matlockite-type BaFCl (#129)
functional: DFT (LDA)
volume: 21.7 Å³/atom
experiment: volume 23.25 Å³/atom (diffraction)

InBr (indium(I) bromide) (#63), -2% uniaxial strain along [100]
functional: rev-vdW-DF2
remark: without LO-TO splitting
top optical phonon: 92 cm-1

KCu2S2 (#139), wavelength: 1064, thickness: 10
functional: DFT-PBEsol
redness a*: -19
yellowness b*: 20
chroma C*: 28
share of sunlight that a flat surface absorbs: 69 %
transmittance of daylight through a film 10 nm thick: 70 %
width of the hyperbolic range of photon energy: 0.16 eV

ZrS (zirconium monosulfide) (#187), on the lattice of TiS
functional: DFT-PBEsol
lowest optical phonon at the zone centre (negative if imaginary): 436.0 cm⁻¹

GeReF8 (#20)
functional: DFT (r2SCAN)
theoretical band gap: 1.56 eV

Gd4Mg2Ni2Ag (#65)
functional: DFT (r2SCAN)
volume: 24.4 Å³/atom

beta-LiAl (Fd-3m), +2% biaxial strain in the (001) plane, other dimensions held
functional: DFT-PBEsol
mean distance to the nearest neighbour: 2.773 Å
shortest distance from Al to its first shell of neighbours: 2.773 Å
longest distance from Al to its first shell of neighbours: 2.773 Å

SrNiSb (#187), wavelength: 633, thickness: 10
functional: r²SCAN, for the best-conducting or the mean polarisation
energy of the lowest plasmon for the best-conducting or the mean polarisation: 12.38 eV
photon energy at which transitions between bands give an ε2 of 1 for the best-conducting or the mean polarisation: 0.46 eV

Rb2CuBr6 (#15)
functional: r²SCAN+rVV10
theoretical band gap: 0.71 eV

B2NAs (#115), at 6 GPa
functional: DFT (r2SCAN)
change in volume: -2.716 %

NaOs2P2 (#139)
functional: DFT (r2SCAN)
energy of formation: -0.42 eV/atom

FeSbSe (#14)
functional: r²SCAN, of the electrons alone
refractive index: 4.866
birefringence: 0.125